| compound | symmetry | system | theory | remark | result | measured |
|---|---|---|---|---|---|---|
| Ga5NAs3Sb | R3m | - | hybrid DFT (HSE06) | - | density of states within about 0.2 eV of the Fermi energy 0.059 states/eV per atom | - |
| IrPt<sub>2</sub>Ag | Pmmm | cell parameters taken from IrPt<sub>2</sub>Cu | PBEsol+SOC | - | density of states within about 0.2 eV of the Fermi energy 1.030 states/eV per atom | - |
| BaHgSb<sub>2</sub> | P4/nmm | - | DFT (r2SCAN) | doubtful | density of states within about 0.2 eV of the Fermi energy 0.178 states/eV per atom | - |
| YPd6Zn | P4/mmm | - | optB88-vdW | - | density of states within about 0.2 eV of the Fermi energy 0.948 states/eV per atom | - |
| HfNi<sub>2</sub>Al<sub>5</sub> | I4/mmm | -1.5% biaxial strain parallel to (001) | DFT (PBEsol) | - | density of states within about 0.2 eV of the Fermi energy 0.283 states/eV per atom; elastic strain energy 5.273 meV per atom; mean in-plane stress (negative in compression) -3.968 GPa | - |
| CaYPd<sub>4</sub>In<sub>2</sub> | P-6m2 | - | LDA (VWN) | - | density of states within about 0.2 eV of the Fermi energy 0.520 states/eV per atom | - |
| HfNbPtS6 | P3m1 | -4.5% biaxial strain in the (0001) plane, other dimensions held | vdW-DF-cx | - | density of states within about 0.2 eV of the Fermi energy 0.263 states/eV per atom | - |
| MgRh<sub>4</sub>Se<sub>8</sub> | F-43m | (001) surface, 10.4-Å-thick slab | rMS-RPBEl | - | density of states within about 0.2 eV of the Fermi energy 0.573 states/eV per atom | - |
| Nb<sub>2</sub>Co<sub>7</sub> | C2/m | +0.8% biaxial strain parallel to (100) | DFT (PBEsol) | - | density of states within about 0.2 eV of the Fermi energy 1.449 states/eV per atom; spin polarization near the Fermi level -47.05 %; maximum site-projected spin moment 0.967 μ_B; elastic strain energy 0.546 meV per atom; mean in-plane stress (negative in compression) 1.257 GPa | - |
| Co<sub>2</sub>GaGe | Fm-3m | uniaxially strained by +1.5% along [111] | WC | - | density of states within about 0.2 eV of the Fermi energy 0.401 states/eV per atom; Fermi velocity averaged over the Fermi surface 4.667 10⁵ m/s; spin polarization near the Fermi level 31.50 %; maximum site-projected spin moment 0.606 μ_B; magnetocrystalline anisotropy energy E<sub>MCA</sub> (positive favors an easy axis) -0.004 meV per atom; magnetocrystalline anisotropy energy density (positive for an easy axis) -0.057 MJ/m³ | - |
| Ba<sub>2</sub>PtCuSb<sub>2</sub> | P-6m2 | - | TASK | - | density of states within about 0.2 eV of the Fermi energy 0.373 states/eV per atom | - |
| rock-salt ZrN | Fm-3m | +2.4% uniaxial strain along [001] | DFT (LDA) | - | density of states within about 0.2 eV of the Fermi energy 0.328 states/eV per atom; Fermi velocity averaged over the Fermi surface 10.14 10⁵ m/s; directionally averaged bare plasma frequency 8.902 eV; ω<sub>p</sub> (basal plane) 8.997 eV; c-axis Drude plasma frequency 8.707 eV; ⟨ρλ⟩ (orientational average) 6.590 10⁻¹⁶ Ω m² | ZrN (Fm-3m): plasma energy = 7.66 eV (film, 295 K, Drude-Lorentz fit to published optical spectra) |
| rock-salt TiN | - | +2% biaxial strain parallel to (111) | DFT (LDA) | - | density of states within about 0.2 eV of the Fermi energy 0.407 states/eV per atom; Fermi velocity averaged over the Fermi surface 7.129 10⁵ m/s; elastic strain energy 13.42 meV per atom; mean in-plane stress (negative in compression) 11.66 GPa | - |
| Sc<sub>2</sub>Ni<sub>2</sub>Zn | - | (010) surface slab, ~8 Å thick, indexed on the ordered crystal's axes | hybrid DFT (HSE06) | - | density of states within about 0.2 eV of the Fermi energy 0.607 states/eV per atom | - |
| NbTa3 | P42/mmc | on the lattice of NbW3 | r2SCAN+SOC | - | density of states within about 0.2 eV of the Fermi energy 1.038 states/eV per atom | - |
| Rh<sub>2</sub>IrAl<sub>3</sub> | P4/mmm | - | optB88-vdW | - | density of states within about 0.2 eV of the Fermi energy 0.331 states/eV per atom | - |
| Sc<sub>3</sub>C | R-3c | cell parameters taken from Sc<sub>3</sub>O | hybrid DFT (HSE06) | - | density of states within about 0.2 eV of the Fermi energy 0.948 states/eV per atom | - |
| K2NaSmCl6 | Fm-3m | - | DFT (r2SCAN) | - | density of states within about 0.2 eV of the Fermi energy 0.831 states/eV per atom; spin polarization near the Fermi level 100 %; maximum site-projected spin moment 4.972 μ_B | - |
| LuCuSi | P6<sub>3</sub>mc | +3% (0001) biaxial strain, out-of-plane dimension fixed | DFT (r2SCAN) | - | density of states within about 0.2 eV of the Fermi energy 0.151 states/eV per atom; elastic strain energy 26.25 meV per atom; mean in-plane stress (negative in compression) 7.600 GPa | - |
| Ta5Mo | P-3m1 | - | hybrid DFT (HSE06) | - | density of states within about 0.2 eV of the Fermi energy 0.751 states/eV per atom | - |
| Au<sub>2</sub>CuGa | P4/mmm | cell parameters taken from Pt<sub>2</sub>CuGa | DFT (LDA) | - | density of states within about 0.2 eV of the Fermi energy 0.285 states/eV per atom; Fermi velocity averaged over the Fermi surface 10.79 10⁵ m/s | - |
| ZrAg<sub>5</sub> | P4/mmm | - | SCAN | - | density of states within about 0.2 eV of the Fermi energy 0.482 states/eV per atom | - |
| ZrTa<sub>2</sub>SiC<sub>4</sub> | P3m1 | - | DFT (PBEsol) | - | density of states within about 0.2 eV of the Fermi energy 0.598 states/eV per atom; polycrystalline shear modulus in the Voigt-Reuss-Hill approximation 57.16 GPa; Hill-averaged Young's modulus 155.8 GPa; c<sub>11</sub> 293.3 GPa; c<sub>12</sub> 126.3 GPa; c<sub>13</sub> 154.4 GPa | - |
| Ta2Al | Cmcm | - | optB86b-vdW | - | density of states within about 0.2 eV of the Fermi energy 0.697 states/eV per atom | - |